Computed values

Crystal; Symmetry; Case; Functional; Remark; Result; experiment
CMgN2; R-3m, No. 166; under biaxial strain of +1.2% in the (0001) plane; BLYP; -; CBM effective mass 0.92 m₀; -
LiBO2; I-42d; gap: G0W0; the Bethe-Salpeter equation (on r²SCAN's bands, from G0W0's gap); -; calculated optical gap (first bright exciton, based on the G₀W₀ band gap) 10.83 eV; -
hexagonal close-packed Li; -; uniaxially strained by +1.5% along [0001]; revPBE+D3(BJ); -; "density of states within about 0.2 eV of the Fermi energy 0.461 states/eV per atom; average band velocity magnitude at EF 7.733 10⁵ m/s; direction-averaged ωp 6.846 eV; ωp (basal plane) 6.902 eV; bare c-axis plasma frequency ωp,c 6.734 eV; orientation-averaged ρλ product 8.833 10⁻¹⁶ Ω m²"; unstrained Li (Im-3m): plasma energy 6.4 eV (Drude fit to optical data), plasma energy 6.4 eV (by fitting optical data)
Os2Rh; P63/mmc; -; DFT (LDA); -; "TDDFT absorption depth at 30.4 nm 17.1 nm; TDDFT absorption depth at 58.4 nm 3.6 nm; TD-DFT reflectivity R at λ = 30.4 nm 1.59 %; TD-DFT reflectivity R at λ = 58.4 nm 35.5 %"; -
Ti2COF; P3m1; -; r²SCAN+rVV10; -; volume 10.9 Å3/atom; -
CHONS; P-1, No. 2; -; r²SCAN+D4; -; enthalpy of formation -0.17 eV/atom; -
HfBrCl2; Amm2; -; r²SCAN+rVV10; -; volume 27.4 Å3/atom; -
GaRhSr; P213, No. 198; (210) slab; r²SCAN+rVV10; -; electron work function 3.26 eV; -
I5InPb2; P3m1, No. 156; -; rev-vdW-DF2; -; magnetic moment 0.00 Bohr magnetons per atom; -
Li2MgPb3; P-3m1, No. 164; -; DFT (r2SCAN); -; enthalpy of formation -0.25 eV/atom; -
CHfSiZr; P4/mmm, No. 123; -; DFT (PBEsol); -; lowest ω_opt(Γ) (< 0 if imaginary) 68.56 cm-1; -
CoO7Sr2Tl2; P-421m, No. 113; -; DFT (r2SCAN); -; "crystallographic density Dx 6.17 g/cm³; cohesive energy per atom 4.26 eV/atom"; -
BaAl2Ge2; I4/mmm; -; isotropic Eliashberg theory in PBEsol; -; superconducting Tc within the isotropic approximation to Eliashberg theory 0.0 K; -
InTe; R3m, No. 160; 2D sheet, number of layers: 3; PBE+D3(BJ); -; cleavage energy 0.32 J m-2; -
B3 OZn; -; uniaxially strained by +1.2% along [110]; DFT (PBEsol); -; "orientationally averaged effective hole mass (harmonic average) 0.331 m₀; shear modulus (VRH average) 39.09 GPa; Young's modulus (Voigt–Reuss–Hill average) 107.6 GPa; E_strained − E_unstrained 0.468 meV atom⁻¹; σ_uniaxial (tensile > 0) 1.343 GPa"; "unstrained OZn (P63mc): shear modulus 44.2 GPa; unstrained OZn (hexagonal, P63mc): Young's modulus 122 GPa (293 K, polycrystal average from single-crystal data); unstrained OZn (wurtzite, P63mc): hole mass 0.59 m_e"
Fe3Te; P4/nmm, No. 129; -; r²SCAN+rVV10; the magnetic order is undecided; "maximum local moment m_max 3.07 Bohr magnetons; spontaneous magnetization 0.00 T; magnitude of the spin polarisation P at the Fermi energy 0.0 %; energy of the lowest non-ferromagnetic order relative to the ferromagnetic state -1 meV per magnetic atom"; -